First-principles data

PET-MAD-S 1.6 (machine-learned potential) run on tetragonal CsKAl2Pb2 (P4mm, No. 99) (remark: without LO-TO splitting) finished: top optical phonon = 259 cm⁻¹
r²SCAN run on orthorhombic SrY2S4 (Pnma, No. 62) (remark: without LO-TO splitting) finished: top optical phonon = 353 cm⁻¹
r²SCAN run on monoclinic BiGa2AlO6 (C2/c, No. 15) (remark: has imaginary modes; without LO-TO splitting) finished: top optical phonon = 907 cm⁻¹
r2SCAN+rVV10 run on orthorhombic antimony selenide (Pnma, No. 62) (remark: without LO-TO splitting) finished: top optical phonon = 236 cm⁻¹ [expt.: highest zone-centre phonon 213.3 cm⁻¹ (orthorhombic Pbnm, single crystal, Raman spectroscopy)]